Calculated properties

| compound | space group | functional | remark | net moment [μB/atom] | experimental value |
|---|---|---|---|---|---|
| RbPbCl3 | Pnma, No. 62 | r2SCAN+rVV10 | - | 0.00 | - |
| Cs2NaCrCl6 | Fm-3m, No. 225 | r2SCAN+U+rVV10 | - | 0.00 | - |
| Ce6S5Cl | C2/m, No. 12 | DFT (r2SCAN) | - | 0.20 | - |
| Li2V2P6O18·14H2O | P1 | r2SCAN+U | the magnetic order is undecided | 0.04 | - |
| ordered Zr0.8Ti0.2N | I4/m, No. 87 | DFT (r2SCAN) | - | 0.00 | - |
| cubic RbNiF3 | Pm-3m | DFT (r2SCAN) | - | 0.00 | RbNiF3 (P63/mmc): net moment 0.151 μB/atom (at 4.2 K, from the saturation magnetisation, on a single crystal) |
| Ti4CuZn3 | P4/mmm, No. 123 | DFT (r2SCAN) | - | 0.00 | - |
| Zr11Co4Cu9 | Cmmm, No. 65 | DFT (r2SCAN) | - | 0.15 | - |